First-principles data

| compound | space group | case | functional | result | lab value |
|---|---|---|---|---|---|
| Ag₂PtPd | P4/mmm | - | PBEsol | lowest optical phonon frequency at Γ (imaginary shown as negative) 75.97 cm^-1; mean linear thermal expansivity at room temperature 12.17 ppm/K; heat-capacity-weighted average of the mode Grüneisen parameters at room temperature 2.426; heat capacity at room temperature under constant pressure 100.56 J/(mol K); S at 298.15 K 156.64 J/(mol K) | - |
| YRuPtSi₂ | I4̄m2 | - | r2SCAN | hull distance 1 meV/atom; cohesive energy 6.18 eV per atom; total DOS at the Fermi energy 0.39 per eV per atom; unenhanced Sommerfeld coefficient γ 4.65 mJ/(mol K²); theoretical density 8.87 g/cm^3; formation energy per atom including spin-orbit coupling -1.089 eV per atom | - |
| NiP₂O₇ | P2₁ | - | r2SCAN+U | vibrational entropy S_vib at T = 100 K 27 J/(mol K); vibrational entropy S_vib at T = 200 K 82 J/(mol K); vibrational entropy S_vib at T = 298 K 135 J/(mol K); vibrational entropy S_vib at T = 600 K 265 J/(mol K); vibrational entropy S_vib at T = 1000 K 380 J/(mol K) | - |
| ordered Ta₀.₅Nb₁.₅GaB | P3m1 | - | r2SCAN | hull distance 116 meV/atom; cohesive energy 6.20 eV per atom; total DOS at the Fermi energy 0.23 per eV per atom; unenhanced Sommerfeld coefficient γ 2.20 mJ/(mol K²); theoretical density 8.56 g/cm^3; formation energy per atom including spin-orbit coupling -0.540 eV per atom | - |
| MnOAt₂ | C2/m | - | r2SCAN+U+rVV10 | hull distance 288 meV/atom; total DOS at the Fermi energy 0.15 per eV per atom; unenhanced Sommerfeld coefficient γ 1.40 mJ/(mol K²); theoretical density 6.81 g/cm^3; formation energy per atom including spin-orbit coupling -0.688 eV per atom | - |
| MnCo3Al2 | P-3m1 | - | r2SCAN | hull distance 6 meV/atom; cohesive energy 4.51 eV per atom; total DOS at the Fermi energy 0.41 per eV per atom; unenhanced Sommerfeld coefficient γ 5.76 mJ/(mol K²); theoretical density 6.93 g/cm^3 | - |
| ordered Hf₀.₁₂₅Ti₀.₁₂₅Zr₀.₇₅ | Cmmm | lattice parameters set to HfTiNb₆ values | PBEsol+DMFT | electronic heat capacity coefficient 2.676 mJ/(mol K²) | - |
| Ti2GaN | P63/mmc | - | PBEsol+DMFT | electronic heat capacity coefficient 4.744 mJ/(mol K²) | - |
| ruthenarsenite (RuAs) | - | - | r2SCAN | hull distance 32 meV/atom; cohesive energy 4.89 eV per atom; total DOS at the Fermi energy 0.17 per eV per atom; unenhanced Sommerfeld coefficient γ 0.82 mJ/(mol K²); theoretical density 9.60 g/cm^3 | - |
| spinel Ni₂GeO₄ | - | - | r2SCAN+U+rVV10, quasi-harmonic to first order, at constant pressure, with the electrons' part, if any | isobaric heat capacity Cp at room temperature from r2SCAN with a Hubbard U correction 130.2 J/(mol K) | - |
| Sr₂ZnSn₃ | Pmm2 | - | r2SCAN | hull distance 77 meV/atom; cohesive energy 3.01 eV per atom; total DOS at the Fermi energy 0.39 per eV per atom; unenhanced Sommerfeld coefficient γ 5.52 mJ/(mol K²); theoretical density 5.43 g/cm^3; formation energy per atom including spin-orbit coupling -0.536 eV per atom | - |
| Ni₁₀SnSb | C2/m | - | PBEsol+DMFT | electronic heat capacity coefficient 56.39 mJ/(mol K²) | - |
| TiO | P6̄2m | - | PBEsol+DMFT | electronic heat capacity coefficient 0.524 mJ/(mol K²) | - |
| La₂AuTe | Cmcm | - | r2SCAN+rVV10 | hull distance 61 meV/atom; cohesive energy 4.99 eV per atom; total DOS at the Fermi energy 0.76 per eV per atom; unenhanced Sommerfeld coefficient γ 7.20 mJ/(mol K²); theoretical density 8.15 g/cm^3; formation energy per atom including spin-orbit coupling -1.305 eV per atom | - |
| CoLa₂C₂ | I4/mmm | - | PBEsol+DMFT | electronic heat capacity coefficient 37.620 mJ/(mol K²) | - |
| ZrRhAs | Pnma | - | r2SCAN | hull distance 0.0 meV/atom; cohesive energy 5.83 eV per atom; total DOS at the Fermi energy 0.07 per eV per atom; unenhanced Sommerfeld coefficient γ 0.51 mJ/(mol K²); theoretical density 9.02 g/cm^3 | - |
| BaLaNiBiO₆ | Cm | - | PBEsol+DMFT | electronic heat capacity coefficient 1.48 mJ/(mol K²) | - |
| Sc₃RhO | Cmcm | - | r2SCAN | hull distance 24 meV/atom; cohesive energy 5.78 eV per atom; total DOS at the Fermi energy 0.80 per eV per atom; unenhanced Sommerfeld coefficient γ 9.45 mJ/(mol K²); theoretical density 5.24 g/cm^3 | - |
| Hf₆NiSn₂ | P6̄2m | - | r2SCAN | hull distance 0.0 meV/atom; cohesive energy 5.90 eV per atom; total DOS at the Fermi energy 0.63 per eV per atom; unenhanced Sommerfeld coefficient γ 13.41 mJ/(mol K²); theoretical density 12.23 g/cm^3; formation energy per atom including spin-orbit coupling -0.416 eV per atom | - |
| TiMn5Al4 | P4/mmm | - | r2SCAN | hull distance 53 meV/atom; cohesive energy 3.79 eV per atom; total DOS at the Fermi energy 0.51 per eV per atom; unenhanced Sommerfeld coefficient γ 12.0 mJ/(mol K²); theoretical density 5.06 g/cm^3 | - |
| ZrNiCuAl | F-43m | - | PBEsol+DMFT | electronic heat capacity coefficient 4.500 mJ/(mol K²) | - |
| cubic Laves phase Au₂Bi | - | - | r2SCAN | hull distance 27 meV/atom; cohesive energy 3.02 eV per atom; total DOS at the Fermi energy 0.21 per eV per atom; unenhanced Sommerfeld coefficient γ 1.50 mJ/(mol K²); theoretical density 15.49 g/cm^3; formation energy per atom including spin-orbit coupling 0.058 eV per atom | Sommerfeld coefficient = 2.301 mJ/(mol K²) (by low-temperature heat capacity, on a single crystal), density = 15.46 g/cm³ (maldonite) |
| RuPt₅ | C2/m | - | r2SCAN | hull distance 28 meV/atom; cohesive energy 5.77 eV per atom; total DOS at the Fermi energy 1.40 per eV per atom; unenhanced Sommerfeld coefficient γ 19.86 mJ/(mol K²); theoretical density 19.79 g/cm^3; formation energy per atom including spin-orbit coupling 0.017 eV per atom | - |
| Mg₂Ag₂Al | C2/c | - | r2SCAN | hull distance 46 meV/atom; cohesive energy 2.68 eV per atom; total DOS at the Fermi energy 0.26 per eV per atom; unenhanced Sommerfeld coefficient γ 3.00 mJ/(mol K²); theoretical density 5.38 g/cm^3 | - |
| Ag₂Sb₃Te₃Se₂ | I4/mmm | - | r2SCAN+rVV10 | hull distance 93 meV/atom; cohesive energy 2.84 eV per atom; total DOS at the Fermi energy 0.30 per eV per atom; unenhanced Sommerfeld coefficient γ 7.2 mJ/(mol K²); theoretical density 6.46 g/cm^3; formation energy per atom including spin-orbit coupling -0.072 eV per atom | - |
| Ca₄AuBi₂ | R3̄m | - | r2SCAN+rVV10 | hull distance 109 meV/atom; cohesive energy 3.43 eV per atom; total DOS at the Fermi energy 0.50 per eV per atom; unenhanced Sommerfeld coefficient γ 8.26 mJ/(mol K²); theoretical density 6.04 g/cm^3; formation energy per atom including spin-orbit coupling -0.874 eV per atom | - |
| Sc₁₂Co₆Ga | Im3̄ | - | r2SCAN | hull distance 63 meV/atom; cohesive energy 4.40 eV per atom; total DOS at the Fermi energy 0.65 per eV per atom; unenhanced Sommerfeld coefficient γ 28.9 mJ/(mol K²); theoretical density 4.49 g/cm^3 | - |
| SrLa₂Ta₂N₆ | I4/mmm | - | r2SCAN | vibrational entropy S_vib at T = 50 K 24 J/(mol K); vibrational entropy S_vib at T = 100 K 81 J/(mol K); vibrational entropy S_vib at T = 200 K 187 J/(mol K); vibrational entropy S_vib at T = 298 K 270 J/(mol K); vibrational entropy S_vib at T = 600 K 438 J/(mol K); vibrational entropy S_vib at T = 1000 K 573 J/(mol K) | - |
| Sc₂MgIn | Pmmm | - | r2SCAN | hull distance 43 meV/atom; cohesive energy 3.36 eV per atom; total DOS at the Fermi energy 0.74 per eV per atom; unenhanced Sommerfeld coefficient γ 7.00 mJ/(mol K²); theoretical density 4.19 g/cm^3 | - |
| GaSnTe | R-3m | - | r2SCAN+rVV10 | hull distance 78 meV/atom; cohesive energy 3.20 eV per atom; total DOS at the Fermi energy 0.05 per eV per atom; unenhanced Sommerfeld coefficient γ 0.36 mJ/(mol K²); theoretical density 5.44 g/cm^3; formation energy per atom including spin-orbit coupling -0.197 eV per atom | - |
| Z phase (NbCrN) | - | uniaxial strain ε = -0.5% along [110] | PBEsol+DMFT | electronic heat capacity coefficient 2.994 mJ/(mol K²) | - |
| Hf₃NbC₂Si₂ | P3̄m1 | P3̄m1 ordering, 17% unlike pairs | PBEsol+DMFT | electronic heat capacity coefficient 8.432 mJ/(mol K²) | - |